DFT results

| Crystal | Space group | System | Theory | Remark | Result | measured |
|---|---|---|---|---|---|---|
| ZnTe | - | at 1 gigapascals | LDA | - | volume 26.2 Å³ per atom | ZnTe (F-43m) at ambient pressure: volume = 28.08 Å³/atom (diffraction) |
| TiNbCo4 | F-43m | - | PBE | - | ρ_calc 8.397 g/cm3; average nearest-neighbor distance 2.489 Å; cell parameter a 6.678 Å; mean bond length between the Nb site and its 16 nearest neighbours 2.800 Å | - |
| KCuSe | R-3c | - | HSE06 | - | calculated Eg 2.83 eV | - |
| Mo3S5Se | Cm | sheet, 2 layers | PBE+D3(BJ) | - | cleaving energy 0.55 J/m2 | - |
| Rb2CrI4Br | I4mm | - | r2SCAN+U | the magnetic order is undecided | maximum atomic magnetic moment μ_max 2.94 Bohr magnetons; saturation magnetization 0.10 T; energy advantage of parallel spin alignment over the best alternative arrangement 0.0 meV per magnetic atom | - |
| L10 TiGa | - | - | PET-OMAD-S (machine-learned potential) | - | volume 15.1 Å³ per atom | - |
| Pt2InSe3 | P-3m1 | - | r2SCAN | - | total magnetic moment per atom 0.00 μB/atom | - |
| α-NaFeO2-type SrHfN2 | R-3m | - | HSE06 | - | volume 14.2 Å³ per atom | - |